Crystal & Space group & Case & Functional & Remark & Highest zone-center phonon [cm-1] & expt. \\
\hline
LiSbTe2 & R-3m & - & PET-OMAD-S (machine-learned potential) & without LO-TO splitting & 239 & - \\
Zr(CN2)2 & Pbcn, no. 60 & - & r²SCAN+D4 & without LO-TO splitting & 2299 & - \\
purple plague (AuAl2) & Fm-3m, no. 225 & under biaxial strain of -0.8% in the (110) plane & PET-OMat-S (machine-learned potential) & without LO-TO splitting & 241 & - \\
InAl3Sb2As2 & P-4m2 & - & PET-OMAD-S (machine-learned potential) & without LO-TO splitting & 341 & - \\
galena (PbS) & Fm-3m & - & LDA & without LO-TO splitting & 98 & highest zone-centre phonon 65 cm⁻¹ (at 300 K) \\
ZnAl & Fd-3m & - & PET-OMat-S (machine-learned potential) & without LO-TO splitting & 202 & - \\
θ-tantalum mononitride & P-6m2, no. 187 & - & r²SCAN & without LO-TO splitting & 548 & - \\
RuPtAgAl & F-43m & - & PET-OMAD-S (machine-learned potential) & without LO-TO splitting & 261 & - \\
defect chalcopyrite zinc indium selenide & - & - & PBEsol & without LO-TO splitting & 216 & - \\
ordered ZnSe0.75S0.25 & Pm-3m, no. 221 & - & CHGNet 0.3.0 (machine-learned potential) & without LO-TO splitting & 120 & - \\
LiGa & Fd-3m, no. 227 & - & r²SCAN & without LO-TO splitting & 365 & - \\
B2 MgAg & - & under biaxial strain of +3% in the (001) plane & PET-MAD-S 1.6 (machine-learned potential) & without LO-TO splitting & 198 & - \\
Ta2RuAl & I4/mmm & - & r²SCAN & without LO-TO splitting & 348 & - \\
zirconium trialuminide & Pm-3m, no. 221 & with the lattice vectors of ZrIr3 & LDA & without LO-TO splitting & 390 & - \\
tetragonal AGS & - & - & r²SCAN+rVV10 & without LO-TO splitting & 367 & highest zone-centre phonon 368 cm⁻¹ (a transverse E mode) \\
W3Nb2 & R-3m & - & PBEsol & without LO-TO splitting & 250 & - \\
TaNbC2 & P-6m2 & - & r²SCAN & without LO-TO splitting & 673 & - \\
BiGaN2 & P-4m2 & - & PBEsol & without LO-TO splitting & 519 & - \\
copper gallium selenide & R-3m, no. 166 & - & PBEsol & without LO-TO splitting & 321 & CuGaSe2 (I-42d): highest zone-centre phonon 257 cm⁻¹ (polarised infrared reflectivity) \\
B2 LuAu & - & +3% biaxial (001) strain at constant perpendicular cell length & r²SCAN & without LO-TO splitting & 71 & - \\
B1 hafnium monocarbide & - & uniaxially strained by -3% along [001] & PBEsol & without LO-TO splitting & 550 & - \\
Na2HgSnS4 & I-42m, no. 121 & - & r²SCAN & without LO-TO splitting & 346 & - \\
LaVBN & P4/nmm & - & PBEsol & without LO-TO splitting & 1022 & - \\
BaHgO2 & Pnnm, no. 58 & - & r²SCAN+rVV10 & without LO-TO splitting & 588 & - \\
half-Heusler ZrPdSn & - & - & PBEsol & without LO-TO splitting & 199 & - \\
ordered In0.5Al0.5N & R3m, no. 160 & under biaxial strain of +0.8% in the (0001) plane & PBEsol & without LO-TO splitting & 710 & - \\
AlBNAs & R3m & at 4 GPa & PBEsol & without LO-TO splitting & 891 & - \\
Ir3Rh & P-6m2 & - & PBEsol & without LO-TO splitting & 224 & - \\
RaSbO3 & Fm-3m & - & r²SCAN+rVV10 & without LO-TO splitting & 594 & - \\
NbIr2Al & P4/mmm, no. 123 & - & LDA & without LO-TO splitting & 364 & - \\
rutile magnesium fluoride & P42/mnm, no. 136 & - & PBE & without LO-TO splitting & 494 & highest zone-centre phonon 515 cm⁻¹ (polarized Raman scattering at room temperature) \\
RuTaAl2 & I4/mmm, no. 139 & with the lattice vectors of TiTaAl2 & PET-OMAD-S (machine-learned potential) & without LO-TO splitting & 310 & - \\